With DFT-r2SCAN, we obtain for CaY2Te2Se2 in P2/m a bulk modulus B$_{0}$ of 40 GPa. Calculations on O'3-sodium nickel dioxide in C2/m with rev-vdW-DF2, Reuss's bound, as under hydrostatic pressure yield a bulk modulus B$_{0}$ of 113 GPa. Experiment gives NaNiO2 (C2/m) a bulk modulus of 119.6 GPa (monoclinic Jahn-Teller distorted layered, 290 K, high-pressure neutron powder diffraction). Calculations on Fe$_{6}$CoGe in R3m with DFT-r2SCAN yield a bulk modulus B$_{0}$ of 168 GPa. With PET-MAD-S 1.6 (machine-learned potential), we obtain for MgIr2Pb2 in Pmmn a bulk modulus B$_{0}$ of 106 GPa.